crystal & symmetry & system & theory & remark & result & lab value \\
\hline
CsRu(PO₄)₂ & P-3m1 & - & r2SCAN & - & enthalpy of formation -1.95 eV/atom & - \\
Cu₃FeS₄ & I-42m & - & PBE & - & density 4.37 g/cm^3; E_hull (compound itself excluded from the hull) 16 meV atom⁻¹; E_coh 3.76 eV/atom; D(EF) 0.52 per eV per atom & Cu3FeS4 (idaite): density 4.2 g/cm³ (specific gravity) \\
rock-salt NaCl & Fm-3m & +1.5% biaxial strain in the (001) plane, other dimensions held & PBEsol & doubtful; without LO-TO splitting & highest phonon wavenumber at q = 0 (without LO–TO splitting) 173 1/cm & NaCl (Fm-3m): highest zone-centre phonon 164 cm⁻¹ (film, far-infrared transmission) \\
Mn2AgHg & Fm-3m & - & r2SCAN & - & maximum atomic magnetic moment μ_max 4.25 μ_B; magnetization 0.00 T; absolute spin polarisation at the Fermi level 0.0 %; energy gain of the FM state over the most stable alternative spin configuration -39 meV per magnetic atom & - \\
K₄PdH₄Te & C2/m & - & HSE06 & - & calculated band gap Eg 2.89 eV & - \\
Hf₂TiC₂N & P-3m1 & - & r2SCAN & - & bulk modulus 256 GPa & - \\
Rb₄Pb₂Zr₃O₇ & P-1 & - & r2SCAN & - & volume 25.7 Å3/atom & - \\
BaCu₂S₂ & I4/mmm & biaxial ε∥ = +3%, (001) plane & PBEsol & - & lowest zone-center optical phonon frequency (negative if imaginary) 64.62 1/cm & - \\
Eu₂AuAs & Fm-3m & - & PBE & - & density 9.25 g/cm^3; E_hull (compound itself excluded from the hull) 60 meV atom⁻¹; E_coh 3.49 eV/atom; D(EF) 0.22 per eV per atom & - \\
perovskite potassium magnesium fluoride & Pm-3m & at a pressure of 3 GPa & PBE & - & calculated band gap Eg 7.07 eV & - \\
indium monosulfide (InS) & - & isolated sheet, 2L, θ = 180°, S-over-hollow registry & HSE06@PBE & - & CBM depth below vacuum 4.48 eV & - \\
LaAuGe & P6₃mc & biaxial ε∥ = +1.5%, (0001) plane & PBEsol & doubtful & electronic DOS in a window of about ±0.2 eV centered on the Fermi energy 0.109 states/eV per atom & - \\
Cu3AlS4 & I-42m & - & r2SCAN+rVV10 & - & total magnetic moment per atom 0.00 Bohr magnetons per atom & - \\
A15 Ta₃Au & - & - & PET-OMAD-S (machine-learned potential) & without LO-TO splitting & highest phonon wavenumber at q = 0 (without LO–TO splitting) 230 1/cm & - \\
LiBiPoI₂ & P6₃mc & - & optB86b-vdW & - & energy of exfoliation 25.9 meV/Å^2 & - \\
PdPtP4 & P21/c & - & HSE06 & - & calculated band gap Eg 0.77 eV & - \\
BaLaCu4O8 & Immm & - & r2SCAN & - & enthalpy of formation -1.61 eV/atom & - \\
rhombohedral bismuth triiodide & R-3 & - & HSE06+D3 & - & calculated min. direct gap 3.05 eV; density 6.08 g/cm^3; E_hull (compound itself excluded from the hull) -145 meV atom⁻¹ & smallest direct gap 1.96 eV (single crystal, spectroscopic ellipsometry), density 5.778 g/cm³ (293 K) \\
ordered ZnS₀.₅Se₀.₅ & I2₁2₁2₁ & - & MACE-MPA-0+D3(BJ) (machine-learned potential) & - & relative energy vs. the P-4m2 ordering with 33% heteroatomic pairs -2.465 meV atom⁻¹ & - \\
Sr₂Ga₂B₂O₅(BO₃)₂ & C2 & - & r2SCAN & - & density 4.34 g/cm^3; E_hull (compound itself excluded from the hull) 112 meV atom⁻¹; E_coh 6.03 eV/atom & - \\
rock-salt CaSe & Fm-3m & at 4 GPa & PBEsol & - & average κL at 300 K 22.62 W/(m K); orientation-averaged phonon thermal conductivity at 300 K for isotopically pure material 24.84 W/(m K) & - \\
TlFeBr2F & I4/mmm & - & r2SCAN & - & maximum atomic magnetic moment μ_max 3.34 μ_B; magnetization 0.00 T; energy gain of the FM state over the most stable alternative spin configuration -4 meV per magnetic atom & - \\
SnGeSeTe & Pmc21 & - & LDA & - & lowest zone-center optical phonon frequency (negative if imaginary) 14.59 1/cm & - \\
hcp magnesium & - & - & PBE & - & volume 22.9 Å3/atom & volume 23.79 Å³/atom (diffraction) \\
CaC2-type barium peroxide & - & at a pressure of 2.5 GPa & r2SCAN & - & hole effective mass mh* harmonically averaged over directions 3.005 m₀ & - \\
dolomite CaMgC₂O₆ & R-3 & - & PET-OMat-S (machine-learned potential) & - & average κL at 300 K 6.112 W/(m K); basal-plane (⊥ c) lattice thermal conductivity at T = 300 K 6.430 W/(m K); c-axis lattice thermal conductivity at 300 K 5.476 W/(m K); orientation-averaged phonon thermal conductivity at 300 K for isotopically pure material 6.148 W/(m K) & thermal conductivity 5.1 W/(m K) (polycrystal, 308 K, measured on a machined disk), thermal conductivity 4.7 W/(m K) (dolomite, single crystal, in the basal plane, 298 K), thermal conductivity 4.3 W/(m K) (dolomite, single crystal, along c, 298 K) \\
β-lead phosphate & R-3m & - & HSE06 & - & calculated band gap Eg 4.59 eV & - \\
Na₂TaNbO₆ & R-3 & gap: G0W0 & the Bethe-Salpeter equation (on r2SCAN's bands, from G0W0's gap) & - & calculated energy of the lowest optically active exciton (with Eg from G0W0) 5.14 eV & - \\
C₄H₂N₂S₂ & P-1 & - & HSE06+D3 & - & calculated min. direct gap 4.38 eV; density 1.76 g/cm^3; E_hull (compound itself excluded from the hull) 305 meV atom⁻¹ & - \\
strontium disilicide (SrSi₂) & R-3m & - & r2SCAN & - & electronic DOS in a window of about ±0.2 eV centered on the Fermi energy 0.169 states/eV per atom; avg. Fermi velocity vF 4.233 10⁵ m/s; Voigt–Reuss–Hill shear modulus 45.68 GPa; Hill Young's modulus EH 109.5 GPa; elastic constant C11 124.1 GPa; elastic constant C12 35.07 GPa & - \\
niobium iron antimonide (NbFeSb) & P6₃mc & - & HSE06 & - & calculated band gap Eg 0.00 eV & NbFeSb (F-43m): band gap 0.41 eV (room-temperature FTIR reflectance) \\
Pb3Br2Cl4 & P212121 & window: 120 400 & r2SCAN+rVV10 & - & phonon frequency ω of the strongest Raman-active mode with 120 < ω < 400 cm⁻¹ 155 1/cm; Raman scattering efficiency of the strongest peak in the 120–400 cm⁻¹ range 268.3 10⁻⁹ per cm and steradian; Raman efficiency summed over all non-longitudinal modes between 120 and 400 cm⁻¹ 846.1 10⁻⁹ per cm and steradian; Raman area ratio A_peak/A_total (strongest peak within 120–400 cm⁻¹ over full spectrum) 17 %; highest Γ-point phonon frequency without LO–TO splitting 210 1/cm & - \\